1. tetragonal potassium magnesium phosphide KMgP [P4/nmm, no. 129]: r²SCAN highest phonon frequency 366 cm-1, highest longitudinal phonon frequency at gamma 365 cm-1, mean phonon frequency 194 cm-1, Debye temperature of the mean phonon frequency 372 K, widest phonon gap 0 cm-1, zero point energy 36.1 meV/atom
2. half-Heusler NiTbSb: r²SCAN highest phonon frequency 187 cm-1, highest longitudinal phonon frequency at gamma 186 cm-1, mean phonon frequency 138 cm-1, Debye temperature of the mean phonon frequency 264 K, widest phonon gap 0 cm-1, zero point energy 25.6 meV/atom
3. C16H18Cs2N4O12V2 [P-1]: r²SCAN+rVV10 highest phonon frequency 3565 cm-1, highest longitudinal phonon frequency at gamma 3565 cm-1, mean phonon frequency 980 cm-1, Debye temperature of the mean phonon frequency 1881 K, widest phonon gap 1429 cm-1, zero point energy 182.3 meV/atom
4. trigonal strontium manganese antimonide SrMn₂Sb₂ [P3̄m1, no. 164]: r²SCAN+rVV10 highest phonon frequency 222 cm-1, highest longitudinal phonon frequency at gamma 222 cm-1, mean phonon frequency 127 cm-1, Debye temperature of the mean phonon frequency 244 K, widest phonon gap 0 cm-1, zero point energy 23.7 meV/atom [lab value: Debye temperature = 242.5 K (trigonal CaAl2Si2-type, calorimetric, heat capacity)]